| Element | First ionization energy (eV) |
|---|---|
| S | 10.36 |
| Pb | 7.42 |